DFT results

AsBr₂Cl₅ in P2₁; r²SCAN+D4; calculated smallest direct gap: 1.81 eV
CaF2-type PtGa₂, (110) biaxial strain, ε = +2%; r2SCAN meta-GGA; cell volume per atom: 17.6 Å³/atom; vs lab value: unstrained PtGa2 (Fm-3m): volume = 17.21 Å³/atom (diffraction)
gamma-TiAl, pressure: 5 GPa; DFT (PBEsol) (remark: without LO-TO splitting); highest optical phonon frequency at Γ: 333 cm^-1
TaTiMo2 in P2/m, on the lattice of TaWMo2; DFT (PBEsol); EPC constant λ: 0.838; average distance an electron travels between collisions at 300 K: 3.691 nm
ordered AlAs₀.₇₅Sb₀.₂₅ in I4̄2m; DFT-LDA; enthalpy of formation: -0.38 eV/atom
zinc-blende BeSe in F-43m, +2.4% uniaxial strain along [110], other dimensions held; GFN1-xTB (tight binding); E_strain: 5.630 meV atom⁻¹; σ (uniaxial, tension positive): 4.297 GPa
Sb2SeTe2 in Pm, sheet, 2 layers; PBE+D3(BJ); cleaving energy: 0.44 J/m²
Zr₅CuBi₃ in P6₃/mcm; r2SCAN meta-GGA; enthalpy of formation: -0.48 eV/atom
B2 TiRh; r2SCAN meta-GGA; ρ_calc: 8.48 g/cm^3; cohesive energy of the solid: 5.83 eV/atom; DOS(E_F): 1.375 per eV per atom; vs lab value: TiRh (phase not stated): density = 8.31 g/cm³
Tl₂Sb in I4/mmm; r2SCAN meta-GGA; net magnetization: 0.00 μB/atom
Bi2TeSe2 in Pnma; r²SCAN+rVV10; ρ_calc: 7.43 g/cm^3; energy relative to the most stable decomposition products: 47 meV atom⁻¹; cohesive energy of the solid: 2.94 eV/atom; vs lab value: Bi2TeSe2 (skippenite, R-3m): density = 7.94 g/cm³ (calculated from X-ray cell)
EuCuSeF in P4/nmm; r²SCAN+rVV10; modulus of rigidity: 31 GPa; tensile modulus: 81 GPa
ordered Zr₀.₂₅Ti₀.₇₅O₂ in C222, applied [100]–[010] shear of +1.2%; GFN1-xTB (tight binding) (remark: doubtful: the cells may differ in a second way, such as a distortion that only some of them made, so their differences needn't come from the stated change); electron effective mass: 1.53 m0
Na₂PtTe in Cmcm; r²SCAN+rVV10; ρ_calc: 6.55 g/cm^3; energy relative to the most stable decomposition products: 154 meV atom⁻¹; cohesive energy of the solid: 3.40 eV/atom; DOS(E_F): 0.12 per eV per atom
BiSbO3 in Pna21; r2SCAN meta-GGA; net magnetization: 0.00 μB/atom
ThPtP in I4₁md, wavelength: 633, thickness: 10; DFT (PBEsol); CIE 1976 colour parameter b*: 1; C* value in CIELAB colour space: 2; fraction of incident solar radiation absorbed by a flat surface: 52 %; light transmittance τ_v of a layer of thickness 10 nm under daylight illumination: 27 %; hyperbolic bandwidth: 0.00 eV; reflectivity difference ΔR between polarisations at λ = 633 nm: 7 points